Calculated properties

| crystal | space group | case | method | remark | result | experimental value |
|---|---|---|---|---|---|---|
| Ta-terminated Ta2AlC(0001) with a CoAl(110) overlayer | - | - | r2SCAN+rVV10 | - | interfacial work of separation 5.04 J/m²; Wad (capped at 2γ_metal) 5.04 J/m²; equilibrium contact angle 27.9 °; interfacial separation 2.20 Å | - |
| Ti2Cr | I4/mmm, no. 139 | - | r2SCAN | - | Vzz at the Ti nucleus 0.93 ×10²¹ V/m²; asymmetry parameter η of the Ti EFG tensor 0.55; Ti NQCC (absolute value) 5.53 MHz; highest ν_NQR(Ti) 1.15 MHz; Vzz at the Cr nucleus 0.36 ×10²¹ V/m²; asymmetry parameter η of the Cr EFG tensor 0.08 | - |
| WTe3O12 | P-1 | temperature: 300, mass of: W, mass: 127.6 | Boltzmann equation in r2SCAN+rVV10, with W's mass set to 127.6 | - | κl,avg (300 K, BTE, r2SCAN, mass of one element modified) 37.03 W/m-K; largest eigenvalue of κ_lat (r2SCAN, phonon BTE, T = 300 K, one element's mass altered) 43.75 W/m-K; minimum over directions of the lattice thermal conductivity κl at room temperature from r2SCAN Boltzmann transport with mass substitution on one element 32.40 W/m-K; ratio of maximum to minimum directional lattice thermal conductivity at room temperature from the Boltzmann transport equation with r2SCAN and an altered atomic mass for one element 1.35; mean phonon thermal conductivity of the isotopically pure crystal at room temperature from the Boltzmann transport equation in r2SCAN, with the mass of one element altered 37.82 W/m-K; mean relative phonon linewidth at room temperature (BTE, r2SCAN, one element's mass changed) 0.90 % | - |
| Y5CN4 | R-3m, no. 166 | neutral Y vacancy (site 2 of 3), 30-atom cell, from the pure elements | HSE06 | doubtful: it includes the strain energy of another functional's geometry | E_f 8.98 eV | - |
| quadruple perovskite LaCu3Cr4O12 | - | - | r2SCANh | - | atomic volume 9.7 Å^3/atom | - |
| CsCdAlCl6 | P312, no. 149 | - | r2SCAN+rVV10 | - | energy above the convex hull 79 meV atom⁻¹; energy of cohesion 3.35 eV atom⁻¹; mass density 2.90 g/cc | - |
| B2 TiPd | - | at 7.5 GPa | r2SCAN | - | lattice parameter along the a axis 3.115 Å; mass density 8.478 g/cc; mean nearest-neighbour distance 2.698 Å; minimum first-shell distance around Ti 2.698 Å; first-shell Ti bond distance (max.) 2.698 Å; relative volume variation -3.991 % | TiPd (Pm-3m) at ambient pressure: a = 3.18 Å (diffraction) |
| B1 cesium fluoride | - | - | r2SCAN+rVV10 | - | net spin moment 0.00 μB per atom | - |